We ran r2SCAN meta-GGA on Hf₂TiAgN [P4/mmm] and found that its calculated band gap is 0.0 eV.
We ran r²SCAN+rVV10 on SrGa₂Se₄ [Cccm] and found that its rms displacement along one axis at 298 K (Sr) is 0.118 Å, its rms displacement along one axis at 298 K (Ga) is 0.105 Å and its rms displacement along one axis at 298 K (Se) is 0.105 Å.
We ran r2SCAN meta-GGA on La₂Cu₂GeSi [P-6m2] and found that its electrons per atom (filled shells, Ge 4s) is 1.4, its band centre from the Fermi level (filled shells, Ge 4s) is -8.51 eV, its electrons per atom (filled shells, Ge 4p) is 3.3, its band centre from the Fermi level (filled shells, Ge 4p) is -2.15 eV, its electrons per atom (filled shells, Si 3p) is 3.3 and its band centre from the Fermi level (filled shells, Si 3p) is -2.15 eV.
When ilmenite CdSnO3 [R-3] (+1.2% uniaxial strain along [1-100]) is calculated with DFT (PBEsol), the electron effective mass is 0.16 m_e.
We ran r2SCAN meta-GGA on NaGdP2S6 [P-1] and found that its other spins edge below the valence band top is 0.02 eV and its other spins edge above the conduction band bottom is 0.26 eV.
When Cs₂LiMnO₄ [Cmc2₁] (temperature: 300 K) is calculated with r²SCAN+U, the lattice thermal conductivity is 1.1 W/(m K), the isotopically pure lattice thermal conductivity is 1.1 W/(m K), the lattice thermal conductivity in 100 nm grains is 0.91 W/(m K), the lattice thermal diffusivity is 0.59 mm²/s, the isochoric heat capacity is 1.79 MJ/(m³ K) and the heat capacity weighted anharmonic linewidth percent of frequency is 4.2.
We ran r²SCAN+rVV10 on C₉H₅N₃ [P2₁/c] and found that its electron effective mass is 8.00 m_e.
We ran r²SCAN+rVV10 on antiperovskite Sr3SbN [Pm-3m] and found that its calculated least direct gap is 0.51 eV. In the lab, it shows a band gap of 1.15 eV (powder, diffuse reflectance).